First-principles data

CmB3O6 in C2/c / HSE06 / calculated minimum direct band gap: 6.92 eV / calculated band gap including spin-orbit coupling: 6.26 eV
Fr2LiTlBr6 (francium lithium thallium bromide) in Fm-3m / HSE06 / calculated minimum direct band gap: 1.61 eV / calculated band gap including spin-orbit coupling: 1.50 eV / calculated lowest direct bandgap including spin-orbit interaction: 1.50 eV
CoCu2YRa2O7 in Pmmm / HSE06 / calculated minimum direct band gap: 1.69 eV / calculated band gap including spin-orbit coupling: 1.68 eV
CaAg2SnS4 (calcium silver tin sulfide) in I-42m / r2SCAN+rVV10 / calculated minimum direct band gap: 1.43 eV / calculated band gap including spin-orbit coupling: 1.36 eV
C18H20N4NiO6 in P-1 / HSE06 / calculated minimum direct band gap: 4.51 eV
TiRb2Br4F2 in I4/mmm / HSE06 / calculated minimum direct band gap: 2.75 eV / calculated band gap including spin-orbit coupling: 2.68 eV
Cs4NpS4 (cesium neptunium sulfide) in I-42m / HSE06 / calculated minimum direct band gap: 2.94 eV
tetragonal VLaO4 / HSE06 / calculated minimum direct band gap: 4.60 eV / calculated band gap including spin-orbit coupling: 4.58 eV [experiment: VLaO4 (monoclinic monazite, P21/c): band gap = 3.5 eV (powder)]
MoO3 (molybdenum oxide) in Pc / GW (G0W0@r2SCAN) / calculated minimum direct band gap: 3.92 eV / quasi-particle pole strength at the valence band top: 0.72 / renormalisation factor Z at the conduction-band minimum: 0.77 / calculated band gap including spin-orbit coupling: 3.75 eV / calculated lowest direct bandgap including spin-orbit interaction: 3.88 eV [experiment: MoO3 (orthorhombic alpha-MoO3, Pnma): smallest direct gap = 3.2 eV (nanostructure, diffuse reflectance spectroscopy), band gap = 3.2 eV]
K2CuBr3 (potassium copper bromide) in Pnma / HSE06 / calculated minimum direct band gap: 3.73 eV / calculated band gap including spin-orbit coupling: 3.70 eV
wurtz-stannite Ag2HgGeS4 in Pmn21 / HSE06 / calculated minimum direct band gap: 1.32 eV
AgPdAs2O7 in C2 / HSE06 / calculated minimum direct band gap: 1.46 eV
GeSe in R3m / r²SCAN / calculated minimum direct band gap: 0.67 eV [experiment: GeSe (orthorhombic layered, Pnma): smallest direct gap = 1.21 eV (300 K, photoreflectance)]
Mg3MoO6 (magnesium molybdenum oxide) in R3 / HSE06 / calculated minimum direct band gap: 4.02 eV
eulytite (Bi4Si3O12) / HSE06 / calculated minimum direct band gap: 5.40 eV [experiment: optical gap = 4.35 eV (single crystal, transmission cut-off wavelength)]
La2CoFeO6 in R-3 / r2SCAN+U / calculated minimum direct band gap: 2.50 eV
Na2Tl2OsO6 in C2/m / HSE06 / calculated minimum direct band gap: 0.45 eV / calculated band gap including spin-orbit coupling: 0.22 eV / calculated lowest direct bandgap including spin-orbit interaction: 0.35 eV
CuSbS in Pnma / HSE06 / calculated minimum direct band gap: 0.65 eV
monoclinic V2O3 / r2SCAN+U / calculated minimum direct band gap: 0.88 eV [experiment: band gap = 0.6 eV (at an unstated temperature)]
MnRh2Te4 in Fd-3m / r2SCAN+rVV10 / calculated minimum direct band gap: 0.63 eV / calculated band gap including spin-orbit coupling: 0.25 eV
CaAl2Sb2 (calcium aluminum antimonide) in R-3m / HSE06 / calculated minimum direct band gap: 1.27 eV
Bi16HfO40S7 in P1 / HSE06 / calculated minimum direct band gap: 3.55 eV / calculated band gap including spin-orbit coupling: 2.84 eV / mass per unit volume: 7.48 g cm⁻³ / ΔE vs. competing phases: 101 meV atom⁻¹
NaLiZn2H6 (sodium lithium zinc hydride) in C2/c / HSE06 / calculated minimum direct band gap: 4.63 eV / calculated band gap including spin-orbit coupling: 4.20 eV
Al(NO3)3·6H2O in C2/c / HSE06 / calculated minimum direct band gap: 5.79 eV / mass per unit volume: 1.74 g cm⁻³ / ΔE vs. competing phases: -13 meV atom⁻¹
Tl3BiSc2Te6 (thallium bismuth scandium telluride) in C2/m / HSE06 / calculated minimum direct band gap: 1.05 eV / calculated band gap including spin-orbit coupling: 0.00 eV
Li3Sm2TmSe6 (lithium samarium thulium selenide) in C2/m / HSE06 (remark: 4f levels left out) / calculated minimum direct band gap: 2.84 eV
Y3O3S in R-3 / HSE06 / calculated minimum direct band gap: 1.79 eV / calculated band gap including spin-orbit coupling: 1.39 eV
Mg2HgS3 (magnesium mercury sulfide) in Cmc21 / HSE06 / calculated minimum direct band gap: 2.98 eV / calculated band gap including spin-orbit coupling: 2.96 eV
monoclinic AlNbO4 in C2/m / HSE06 / calculated minimum direct band gap: 5.47 eV / mass per unit volume: 4.36 g cm⁻³ / ΔE vs. competing phases: -32 meV atom⁻¹
Ba5Re3O11 (barium rhenium oxide) in Immm / HSE06 / calculated minimum direct band gap: 2.14 eV / mass per unit volume: 8.37 g cm⁻³ / ΔE vs. competing phases: 48 meV atom⁻¹
BaMn2P2 (barium manganese phosphide) in I4/mmm / B3LYP / calculated minimum direct band gap: 1.82 eV
NaCeCuTe3 (sodium cerium copper telluride) in Cmcm / r2SCAN+rVV10 / calculated minimum direct band gap: 0.55 eV / calculated band gap including spin-orbit coupling: 0.44 eV